DFT results

Rb3BaHTe2 (space group I4mm) by DFT-r2SCAN -> D_calc 4.06 g/cm3, decomposition energy (negative if stable) 33 meV per atom, E_coh per atom 2.78 eV per atom
Nb4N5 (space group I4/m), (001) facet by RPBE -> energy of hydrogen adsorption with the revised Perdew–Burke–Ernzerhof (RPBE) functional 0.02 eV
Sc3CuC4 (space group Immm), wavelength: 633, thickness: 10 by DFT-PBE -> lowest plasma energy ħω_p over all polarisations 2.25 eV, reflectance at 633 nm 46 %, −ε_1/ε_2 at 633 nm 0.00, CIELAB lightness 68, a* (redness/greenness) 7, CIELAB b* 2
Sn2GeSe6 (space group C2/m), 2D form, 2 layers by r2SCAN+D3(BJ) -> cleaving energy 0.32 J/m2
CsBeF3 (space group Pm-3m) by DFT-r2SCAN -> V/N 12.8 A^3/atom [expt.: CsBeF3 (Pnma): volume = 18.54 Å³/atom (diffraction)]
ScMnCo (space group Imma), transition: Curie by PBE force theorem, Monte Carlo -> T_C (magnetic force theorem) 576 K
Li2ZrN2 (space group P-3m1) by DFT-PBEsol (remark: without LO-TO splitting) -> top zone-centre optical mode 628 cm⁻¹
PaGe (space group Fm-3m) by DFT-r2SCAN -> D_calc 10.14 g/cm3, decomposition energy (negative if stable) 22 meV per atom, E_coh per atom 5.65 eV per atom, DOS at the Fermi level 1.41 per eV per atom
Y3MgN (space group Pm-3m) by DFT-r2SCAN -> resistivity ρ at 300 K 142.6 μΩ-cm
MgCdSn2P4 (space group P2221) by DFT-r2SCAN -> total magnetic moment per atom 0.00 μB per atom
Ta2WRu (space group P4/mmm) by DFT-PBEsol -> DOS near E_F (about ±0.2 eV) 0.449 states/eV per atom, Voigt–Reuss–Hill shear modulus 108.2 GPa, Young's modulus E in the Hill approximation 286.5 GPa, elastic stiffness c11 433.2 GPa, elastic stiffness c12 208.2 GPa, elastic stiffness c13 175.2 GPa
YBO3 (space group P212121) by DFT-r2SCAN -> D_calc 4.81 g/cm3, decomposition energy (negative if stable) 89 meV per atom, E_coh per atom 7.06 eV per atom